First-principles data

KMgBi (space group P4/nmm) by DFT-PBEsol -> minimum optical phonon frequency ω_min at the Γ point (imaginary modes negative) 54.07 1/cm, κl,avg (300 K) 2.385 W m-1 K-1, phonon thermal conductivity perpendicular to the c-axis at 300 K 3.136 W m-1 K-1, lattice thermal conductivity in the c direction at 300 K 0.882 W m-1 K-1, directionally averaged lattice thermal conductivity at 300 K without isotope scattering 2.415 W m-1 K-1; vs lab value: thermal conductivity = 0.929 W/(m K) (single crystal, along c, 300 K, steady-state heater and sink), thermal conductivity = 3.4 W/(m K) (single crystal, in the basal plane, 300 K, steady-state heater and sink)
HfSiC2 (space group P3m1) by DFT-PBE -> average volume per atom 13 Å3/atom
HfNbN (space group P3m1) by DFT-PBEsol (remark: without LO-TO splitting) -> top zone-centre optical mode 537 1/cm
VZrTi2N2 (space group Amm2) by PET-OMAD-S (machine-learned potential) (remark: without LO-TO splitting) -> top zone-centre optical mode 634 1/cm
Ti5NbCuGe (space group Pmm2) by DFT-r2SCAN -> ρ 6.14 g/cc, cohesive energy 4.95 eV/atom, N(EF) 0.79 per eV per atom
Sr2Pr5Pt7 (space group Cmcm) by r2SCAN+rVV10 -> E_f -1.1 eV/atom
CaCdGe (space group P-62m) by DFT-r2SCAN -> E_f -0.6 eV/atom
SnIF (space group Pnma) by r2SCAN+rVV10 -> average volume per atom 27 Å3/atom
half-Heusler MgAgSb by DFT-r2SCAN -> calculated band-gap energy 0.0 eV; vs lab value: MgAgSb (I-4c2): band gap = 0.16 eV (estimate from experiment)
CaPdZn (space group Pnma) by DFT-r2SCAN -> average volume per atom 20 Å3/atom
LiWO3(OH)·H2O (space group P21) by r2SCAN+rVV10 -> average volume per atom 9 Å3/atom
2H-SnS2 (space group P-3m1), -3% (0001) biaxial strain by GW (G0W0@PBEsol) -> calculated direct gap Eg,dir 2.615 eV; vs lab value: unstrained SnS2 (CdI2 type (C6), P-3m1): smallest direct gap = 2.88 eV (direct transition, optical absorption)
LiCoO2 (space group C2) by DFT-r2SCAN -> E_f -1.7 eV/atom; vs lab value: LiCoO2 (R-3m): formation enthalpy = -678.1 kJ/mol (powder, 298 K, high-temperature oxide melt drop solution calorimetry)
K2NaCoCl6 (space group R-3) by r2SCAN+rVV10 -> E_f -1.7 eV/atom
OsRhAl2 (space group I4/mmm) by DFT-r2SCAN -> ρ 10.82 g/cc, energy above the lowest-energy combination of other phases 5 meV/atom, cohesive energy 6.02 eV/atom, N(EF) 0.30 per eV per atom
LiCdBO3 (space group P-1) by DFT-r2SCAN -> magnetic moment per atom 0.0 Bohr magnetons per atom
NiTe2 (space group C2/c) by r2SCAN+rVV10 -> low-frequency dielectric constant 24
Ti2NbCN2 (space group I4mm), on the lattice of Hf2NbCN2 by SCAN -> N(E) within ~0.2 eV of EF 0.373 states/eV per atom
Cu3Mn2Cl10 (space group C2/m) by DFT-r2SCAN -> magnetic moment per atom 0.5 Bohr magnetons per atom
YHg (space group Pm-3m) by DFT-PBEsol -> ρ 9.759 g/cc, average nearest-neighbor distance ⟨dNN⟩ 3.175 Å, lattice constant a 3.666 Å, mean distance d_avg of the 8 nearest atoms from the Hg site 3.175 Å; vs lab value: a = 3.682 Å (diffraction)
AcBiFe2O6 (space group Pmc21) by r2SCAN+rVV10 -> ρ 8.53 g/cc
KNaIrO4 (space group C2/c), element: Ir by PBEsol+U+V (U and V by linear response) -> maximum atomic moment m_max within PBEsol+U+V 0.94 μB
CuAu-type In0.5Ga0.5P by DFT-PBEsol -> Debye temperature from elastic wave velocities 349.9 K
hexagonal WC, +1% (0001) biaxial strain by DFT-r2SCAN -> bulk resistivity at room temperature 14 uOhm cm; vs lab value: unstrained WC (P-6m2): resistivity = 19.2 μΩ cm (printed as conductivity)
ordered Ga0.5Al0.5As (space group P3m1), pressurized to 4 GPa by DFT-PBEsol (remark: doubtful) -> lattice thermal conductivity in the c direction at 300 K 25.85 W m-1 K-1; vs lab value: Ga0.5Al0.5As (alloy, F-43m) at ambient pressure: thermal conductivity = 11 W/(m K) (alloy)
Y2SnTe (space group P4/mmm) by DFT-r2SCAN -> bulk resistivity at room temperature 25 uOhm cm
TaVN2 (space group P-6m2) by optB86b-vdW -> minimum optical phonon frequency ω_min at the Γ point (imaginary modes negative) 176.2 1/cm
AuAg2In (space group P-3m1) by PBEsol+SOC -> calculated band-gap energy 0.0 eV
RbWN2 (space group Fd-3m) by DFT-r2SCAN -> ρ 6.03 g/cc, cohesive energy 5.12 eV/atom, N(EF) 0.39 per eV per atom
La4Co4O11 (space group Pm) by r2SCAN+U -> ρ 6.69 g/cc, energy above the lowest-energy combination of other phases 49 meV/atom
H4CdZnO4 (space group P2/m), sheet, 2 ML by rev-vdW-DF2 -> cleaving energy 0.5 J m⁻²
LuNiGe3 (space group Cmmm) by DFT-r2SCAN -> ρ 8.66 g/cc, energy above the lowest-energy combination of other phases 6 meV/atom, cohesive energy 4.65 eV/atom, N(EF) 0.25 per eV per atom